Calculated properties

r2SCAN+U predicts that MnAlGeO5 (Pnnm) has a magnitude of e²qQ/h at the Al site of 3.20 MHz, a highest zero-field quadrupole resonance frequency of the Al nuclei of 0.880 MHz, a V_zz at the Ge nucleus of 6.96 ×10²¹ V/m², a Ge-site field-gradient asymmetry parameter of 0.24, a magnitude of e²qQ/h at the Ge site of 33.0 MHz and a highest zero-field quadrupole resonance frequency of the Ge nuclei of 5.47 MHz.

r2SCAN predicts that La4In3Si (Pmm2) has a Drude plasma frequency of 1.90 eV, an RMS Fermi velocity of 3.02 ×10⁵ m/s, a ρλ of 44.6 ×10⁻¹⁶ Ω m², a minimum unscreened plasma frequency of 0.45 eV, an ω_p,max of 2.92 eV and a resistivity scaling figure of merit ρλ for the best axis of 19.2 ×10⁻¹⁶ Ω m².

N12 gives Al3B2P4Sb (R3m) (keeping the Al3B2As4Sb lattice) a D(E) averaged from about 0.2 eV below to about 0.2 eV above E_F of 0.143 states/eV per atom.

r2SCAN gives Y4AsPSe2 (P2/m) a nearest-neighbour Y–P distance of 2.79 angstrom, a nearest-neighbour Y–As distance of 2.83 angstrom and a nearest-neighbour Y–Se distance of 2.93 angstrom.

r2SCAN+U shifted to the HSE06 gap predicts that RbBe2UCl8 (R-3) has a static refractive index n(0) of 1.73, a high-frequency dielectric constant of 2.98, a refractive index n (λ = 589 nm) of 1.76, a long-wavelength refractive-index anisotropy of 0.010, a Δn at 589 nm of 0.012 and an Abbe's number of 28.

r2SCAN+U predicts that Bi3FeMo2O12 (C2/c) has a ρ of 7.11 g/cm³ and an energy relative to competing phases of -4 meV per atom. As measured, Bi3FeMo2O12 (phase not stated) has a density of 7.16 g/cm³ (monoclinic, Fe and Mo ordered, powder X-ray diffraction).

r2SCAN+rVV10 gives C16H11Cl2CuN3O2 (P-1) a 2p orbital population per N atom (occupied states) of 3.2, a normalized first moment of the occupied N 2p projected density of states about the VBM of -5.51 eV, a 1s orbital population per H atom (occupied states) of 0.7, a normalized first moment of the occupied H 1s projected density of states about the VBM of -5.74 eV, a 3p orbital population per Cl atom (occupied states) of 5.6 and a normalized first moment of the occupied Cl 3p projected density of states about the VBM of -1.53 eV.

r2SCAN gives the (10-10) surface plane of Ca2NI (P6_3/mmc) (I (out of Ca2I) termination above 2 Ca (out of Ca2I) and 2 N) a theoretical band gap energy at the crystal face of 2.41 eV.

r2SCAN gives K2Pb2O3 (I2_13) a length of lattice vector a of 8.448 angstrom, a ρ of 5.955 g/cm³, a mean nearest-neighbor separation of 2.367 angstrom and an avg. distance from K to its 6 NNs of 2.876 angstrom. In the lab, it shows a = 8.419 Å (diffraction) and a density of 5.98 g/cm³ (cubic).

r2SCAN gives Rh (P6_3/mmc) a bare conduction-electron plasma energy E_p of 8.33 eV, a lowest volume plasmon energy E_p of 9.25 eV, a Q_LSP (−ε′/ε″) at 633 nm of 0.95, a solar absorptance at zero transmittance of 17 %, a visible light transmittance of a 10 nm film of 10 % and a spectral width of the hyperbolic regime of 0.00 eV. Experiment gives Rh (Fm-3m) a plasma energy of 5.19 eV (from infrared Drude fit, optical).

r2SCAN+U predicts that YCrWO6 (Pna2_1) has an rms vibrational amplitude of yttrium along a single axis at T = 0 K of 0.034 angstrom, an rms vibrational amplitude of chromium along a single axis at T = 0 K of 0.035 angstrom, an rms vibrational amplitude of tungsten along a single axis at T = 0 K of 0.025 angstrom and an rms vibrational amplitude of oxygen along a single axis at T = 0 K of 0.052 angstrom.

r2SCAN+rVV10 predicts that C10H24Cl3CuN (P-1) has a m_h* at 8° from [1−10] of 28 m₀.

HSE06 gives CaCdF4 (P4/mmm) a theoretical smallest direct gap of 6.60 eV and a theoretical energy gap including spin-orbit interaction of 6.37 eV.

r2SCAN+rVV10 predicts that alpha-Ca has a polycrystalline shear modulus G of 9.08 GPa, an E_iso of 23.3 GPa, an aggregate Poisson's ratio of 0.284, a C11 of 22.8 GPa, a C12 of 15.6 GPa and a C13 of 15.6 GPa. Experimentally, Ca (Fm-3m) has a shear modulus of 7.38 GPa, a Young's modulus of 20 GPa (fcc), a Poisson's ratio of 0.31 (348 K), a C11 of 28 GPa and a C12 of 16 GPa (single crystal).

r2SCAN+rVV10 gives K2Pd3Se4 (Fddd) an rms vibrational amplitude of potassium along a single axis at T = 298 K of 0.185 angstrom.

r2SCAN gives Ba4Ag5Au2 (P2/m) an average volume per atom of 30.6 Å^3/atom.